Neodymium
Atomic electron affinity: 0.097 eV

Niobium
Atomic electron affinity: 0.92 eV

Rhenium
Atomic electron affinity: 0.060 eV

Iodine
Atomic electron affinity: 3.06 eV

Carbon
Atomic electron affinity: 1.26 eV

Arsenic
Atomic electron affinity: 0.80 eV

Cesium
Atomic electron affinity: 0.47 eV

Phosphorus
Atomic electron affinity: 0.75 eV

Osmium
Atomic electron affinity: 1.08 eV

Antimony
Atomic electron affinity: 1.05 eV